Crystal & Symmetry & System & Theory & Remark & Result & experiment \\
\hline
Ca2CuZn2P3 & P63/mmc & - & HSE06 + SOC & - & S (undoped, τ ∝ 1/DOS, 600 K) 586 uV/K; S (undoped, τ ∝ 1/DOS, 900 K) 431 uV/K & - \\
RbGeO & I4/mmm & at 3 GPa & r2SCAN & - & near-Fermi-level density of states (DOS, window half-width ≈ 0.2 eV) 0.193 states/eV per atom & - \\
C8H8Cl2N4Pd & P-1 & - & r2SCAN+rVV10 & - & Bader volume averaged over Pd sites 18.6 Å³; Bader volume averaged over C sites 10.4 Å³; Bader volume averaged over N sites 12.3 Å³; Bader volume averaged over H sites 5.6 Å³; Bader volume averaged over Cl sites 30.7 Å³ & - \\
C20H24CdCl2N4O10 & P-1 & - & r2SCAN+rVV10 & - & m_h* (7° from a) 1.4 m_e; m_h* at 15° from [01−1] 9.8 m_e; m_h* at 15° from [1−1−1] 20 m_e & - \\
Cu2ZnGeSe2S2 & Pmn21 & N incorporated on the Se sublattice (N_Se) & DD-RSH-CAM & - & (-/0) acceptor level above the valence band 0.06 eV; (-/0) acceptor level below the conduction band 1.94 eV & - \\
LaReO4(CO3) & P21 & - & r2SCAN+rVV10 & - & D_calc 5.04 g/cm³; energy relative to competing phases -49 meV atom⁻¹; cohesive energy of the solid 6.29 eV per atom & - \\
SrFeRhGe2 & I-4m2 & - & r2SCAN & - & V_zz(Sr) -3.73 ×10²¹ V/m²; η of the EFG at Sr 0.26; magnitude of e²qQ/h at the Sr site 27.5 MHz; highest NQR transition frequency for Sr 4.56 MHz; V_zz(Fe) 0.84 ×10²¹ V/m²; η of the EFG at Fe 0.53 & - \\
beta-Mn3Al9Si & - & dilute B incorporated on the Si sublattice (B_Si) & r2SCAN & - & ΔH_soln (at solute saturation) 1.05 eV; volume change -8.3 Å³ per solute atom; solute magnetic moment -0.1 Bohr magnetons & - \\
CrAsTe(001) & P213 & 6.3 Å film & PBEsol & - & surface energy per unit area 0.62 J m⁻² & - \\
CsClF6 & R-3 & -1.6% biaxial strain in the (0001) plane & optB88-vdW & - & cell volume per atom 16.2 A^3/atom & - \\
La3AmZr4O14 & R-3m & - & r2SCAN & - & calculated band-gap energy 0.88 eV & - \\
SrAgAlF6 & P-31c & - & r2SCAN + SOC & - & valence-band spin-splitting energy 0.00 meV; valence-band spin-splitting constant 0.00 eV Å; conduction-band spin splitting 0.00 meV; conduction-band spin-splitting coefficient α 0.00 eV Å & - \\
RbBiO2 & C2/c & - & r2SCAN & - & V_zz(Rb) -5.61 ×10²¹ V/m²; η of the EFG at Rb 0.70; magnitude of e²qQ/h at the Rb site 18.1 MHz; highest NQR transition frequency for Rb 9.75 MHz; V_zz(Bi) -64.6 ×10²¹ V/m²; η of the EFG at Bi 0.89 & - \\
LiSrTa2O6(OH) & Ama2 & - & r2SCAN & - & maximum electronic contribution to the Pockels coefficient 1.17 pm/V & - \\
La3O2Se2 & C2/m & - & r2SCAN & - & average Bader charge of La 1.84 e; average Bader charge of O -1.38 e; average Bader charge of Se -1.38 e & - \\
TaW2Mo5 & I4/mmm & - & r2SCAN & - & average Bader charge of Ta 0.72 e; average Bader charge of W -0.18 e; average Bader charge of Mo -0.07 e & - \\
alpha-MoO3 & Pnma & interstitial O, in equilibrium with the phases into which the crystal would decompose & r2SCAN+rVV10 with HSE06 band edges & - & formation energy in the +2 charge state with the Fermi level at the valence band maximum 0.34 eV; formation energy in the +1 charge state with the Fermi level at the valence band maximum 0.42 eV; formation energy in the 0 charge state with the Fermi level at the valence band maximum 2.16 eV; formation energy in the -1 charge state with the Fermi level at the valence band maximum 5.63 eV; formation energy in the -2 charge state with the Fermi level at the valence band maximum 7.78 eV & - \\
Ag2HgSiSe2S2 & Fmm2 & - & r2SCAN & - & average electronic dielectric constant 7.87 & - \\
Hg2ZnS3 & P3m1 & electrons & r2SCAN + SOC & The undoped crystal's own electrons and holes change the coefficient by 10 μV/K or more up to 10¹⁸ per cm³ at 600 K and up to 10¹⁸ at 900 K, and the second set's often at heavier doping and lower temperature too. Those values hang on the gap, and on giving electrons and holes the same relaxation time. r2SCAN usually makes a gap too narrow. HSE06 gives these bands a gap of 0.97 eV & Seebeck coefficient S at T = 600 K and doping concentration 1e+18 cm⁻³ -231 uV/K; Seebeck coefficient S at T = 600 K and doping concentration 1e+19 cm⁻³ -107 uV/K & - \\
HfZn(01-15) & R-3m & - & r2SCAN & - & surface energy per unit area 1.94 J m⁻² & - \\
TaNb2Mo2Si10(010) & Fmmm & 8.0 Å film & HSE06 & - & workfunction 4.31 eV & - \\
TiCo5 & Cmmm & (100) surface, 5.2 Å film & BEEF-vdW & doubtful: it includes the strain energy of another functional's geometry & surface energy per unit area 2.56 J m⁻² & - \\
Ba(IO3)2 & Fdd2 & - & r2SCAN & - & clamped-ion permittivity ε_∞ computed with the r2SCAN functional 3.17 & - \\
Ti6Mo2Zn & C2/m & - & r2SCAN & - & ħω_p 2.28 eV; rms band velocity at the Fermi level 1.99 ×10⁵ m/s; product of resistivity and mean free path 20.4 ×10⁻¹⁶ Ω m²; lowest plasma frequency ω_p 2.00 eV; plasma frequency along the direction where it is highest 2.52 eV; ρ × λ (best axis) 17.2 ×10⁻¹⁶ Ω m² & - \\
C3H8N4O2 & P21/c & - & r2SCAN+rVV10 & - & ratio of bulk modulus to shear modulus 2.31; compressional wave velocity 3.86 km/s; transverse acoustic velocity 2.02 km/s; average acoustic velocity 2.26 km/s; Debye temperature 332 K; lower limit of lattice thermal conductivity 1.1 W m-1 K-1 & - \\
half-Heusler MgNiBi & F-43m & neutral Ni vacancy, Ni-rich & r2SCAN & - & defect formation enthalpy ΔH_f 0.09 eV & - \\
Sc8Ru2Pt & Imm2 & - & r2SCAN & - & ε_1 at 633 nm 4.1; imaginary part of the dielectric function at 633 nm 20 & - \\
buetschliite (K2Ca(CO3)2) & - & - & PBE0 & - & cell volume per atom 14.0 A^3/atom & volume 13.76 Å³/atom (diffraction) \\
Ti5GaTe2 & I4/mcm & - & r2SCAN & - & V_zz(Ga) 4.25 ×10²¹ V/m²; η of the EFG at Ga 0.00; magnitude of e²qQ/h at the Ga site 17.6 MHz; highest NQR transition frequency for Ga 8.78 MHz; V_zz(Te) 11.6 ×10²¹ V/m²; η of the EFG at Te 0.79 & - \\
K2Au4AsP & I-4 & 1 + 1 superlattice & r2SCAN & - & reciprocal of the direction-averaged inverse hole effective mass 0.297 m_e & - \\
Gd2Cu2O2TeSe & P4mm & - & r2SCAN & - & conduction-band effective mass 0.38 m_e & - \\
LiSn2As2 & P-3m1 & - & rev-vdW-DF2 & - & heat of formation -0.25 eV per atom & - \\